[PET-OMat-S (machine-learned potential)] M-type lutetium tantalate: V/N = 12.0 Å³ per atom; vs measured: LuTaO4 (P2/c): volume 11.92 Å³/atom (diffraction)
[GGA-PBEsol] Ga₄Al₂PBi₄Sb (No. 1): density of electronic states g(E) within roughly 0.4 eV on either side of the Fermi level = 0.084 states/eV per atom, ΔE_mix vs. R3 Ga₄Al₂PSb₅ and R3 Ga₄Al₂PBi₅ = -1.225 meV per atom
[r²SCAN] Sr₂Ni₂Ir (No. 71): ⟨V_Bader⟩(Sr) = 18.9 Å^3, ⟨V_Bader⟩(Ni) = 19.0 Å^3, ⟨V_Bader⟩(Ir) = 28.8 Å^3
[r²SCAN] PbTi2O5 (Pmmn): 11 component of the elastic stiffness tensor in Voigt notation = 202 GPa, 12 component of the elastic stiffness tensor in Voigt notation = 89.9 GPa, 13 component of the elastic stiffness tensor in Voigt notation = 47.6 GPa, 22 component of the elastic stiffness tensor in Voigt notation = 154 GPa, 23 component of the elastic stiffness tensor in Voigt notation = 29.3 GPa, 33 component of the elastic stiffness tensor in Voigt notation = 31.4 GPa
[r²SCAN] VRu₂Pt (No. 123): V/N = 13.7 Å³ per atom
[perturbation theory (r2SCAN)] Sc₂S₃ (scandium(III) sulfide) (No. 70): ion-clamped dielectric constant passed to AMSET = 7.1
[r2SCAN+rVV10 with HSE06 band edges] LaSb3Te6 (P21/m), Mg on La's site: (0/-) thermodynamic transition level above the valence band edge = 0.01 eV, (0/-) thermodynamic transition level below the conduction band edge = 0.83 eV
[r²SCAN] Np₂Zr₂O₅Se₂ (No. 139): n-type DOS effective mass = 1.4 m₀, effective density of states in the conduction band at 300 K = 4.2e+19 cm⁻³, energy difference from the first conduction band to the next with the same spin = 0.02 eV, energy separation to the opposite-spin conduction band minimum = 0.11 eV, mh* = 4.3 m₀, mdh* = 4.1 m₀
[r2SCAN+SOC] MgAlO(AsO4) (C2/c): SOC-induced valence-band spin splitting = 0.00 meV, spin-splitting coefficient αVB = 0.00 eV Å, spin splitting ΔCB = 0.00 meV, linear spin-splitting coefficient of the conduction band = 0.00 eV Å
[r2SCAN and r2SCAN+rVV10] ErAgTe2 (P-421m): highest LO frequency of the IR-active modes = 168 1/cm
[r2SCAN+U] BaMg4Mn6O15 (Im-3m): D(EF) = 0.061 per eV per atom
[r2SCAN+rVV10] C₇H₆AgNO₂ (No. 33): G = 5.7 GPa, Young's modulus = 15.4 GPa, Poisson's ratio σ = 0.35, calculated density = 2.42 g cm⁻³, B = 16.7 GPa, universal elastic anisotropy index = 1.8
[r²SCAN] Ba₂ZrSe₂S₂ (No. 62): calculated energy band gap = 2.55 eV
[r²SCAN] Ca₃Pt₂As₄ (No. 12): 450 nm reflectance = 40 %, 550 nm reflectance = 40 %, 633 nm reflectance = 39 %, 650 nm reflectance = 39 %
[r²SCAN] Nb₃Mo₃Si₂ (No. 155): real part of the dielectric function at 633 nm = 8.2, optical dielectric constant (imaginary part, 633 nm) = 31
[r²SCAN] V₁₂AuSi₃ (No. 47): volume dependence of the magnetic moment, ∂ln m/∂ln V = 12.8, B = 178 GPa